Calculated properties

When johnbaumite (Ca₅As₃O₁₃H) in P6₃ is calculated with a hybrid's calculation of manganese's light (HSE06 ΔSCF on r2SCAN+U's structure, scaled to measurement), the photon energy of Mn(II) emission is 2.066 eV.